At the r2SCAN+rVV10 with HSE06 band edges level, trirutile ZnSb₂O₆(100) deposited on tetragonal SnO₂(100) shows a VBO (ZnSb₂O₆ − SnO₂) of -0.09 eV and a CBO (ZnSb₂O₆ − SnO₂) of -0.13 eV.

At the r²SCAN level, tetragonal DyRuAsO (P4/nmm) shows a cell volume per atom of 16.5 A^3/atom. As measured, it has a volume of 16.20 Å³/atom (295 K, diffraction).

At the r²SCAN level, rhombohedral Zr₂CSe (R3m) shows a CIE 1976 lightness of 69, an a* (CIELAB colour) of 1, a b* (CIELAB color) of 7 and a C* (CIELAB color) of 7.

According to r²SCAN, trigonal Cs₂TiF₆ (P-3m1) has a maximum phonon frequency of 647 cm⁻¹, a maximum ω_LO(Γ) of 647 cm⁻¹, an average phonon wavenumber of 233 cm⁻¹, a Debye temp. (from avg. phonon frequency) of 447 K, a width of the largest phonon bandgap of 147 cm⁻¹ and a zero-point energy of 43.4 meV/atom.

According to r²SCAN, trigonal ordered ZnSe₀.₂S₀.₈ (P3m1) has a basal-plane hole effective mass of 0.65 mₑ.

At the r2SCAN+rVV10 level, zinc-blende ZnTe(100) with a h-YInO₃(10-10) overlayer shows a work per unit area to separate the interface into two free surfaces of 1.09 J/m2, a minimum distance across the interface d_min of 1.99 Å and an interface dipole of -1.35 eV.

At the r2SCAN+U level, the monoclinic Sr₂CrSbO₆(31-2) surface (C2/m) shows a surface energy per unit area of 1.46 J/m2.

According to r²SCAN, rhombohedral LaPd₄CuSb₂ (R-3m) has a product of resistivity and electron mean free path along the least favourable axis of 56.0 ×10⁻¹⁶ Ω m².

According to r²SCAN, the 189Os Mössbauer spectrum of Ti5Os4Be (P4/mmm) has an average isomer shift relative to a ¹⁸⁹Ir source of -1.15 mm/s.

At the r²SCAN level, cubic CuIn₂ (Fm-3m) shows a B_0 of 67 GPa.

According to GFN1-xTB (tight binding), SC16 AlAs has a lowest ω_opt(Γ) (< 0 if imaginary) of 60.03 cm⁻¹.

At the a Pourbaix diagram (r2SCAN, with tabulated energies of ions and oxides) level, rhombohedral PtGaO₂ (R-3m) shows a fraction of non-O, non-H atoms dissolved or released as gas at pH 1 and 0.8 V of 50 %, a volume of O-bearing solid corrosion products normalized to the volume of material consumed (pH 1, 0.8 V) of 0.0 and a Pourbaix decomposition energy at pH 1 and 0.8 V of 0.16 eV/atom.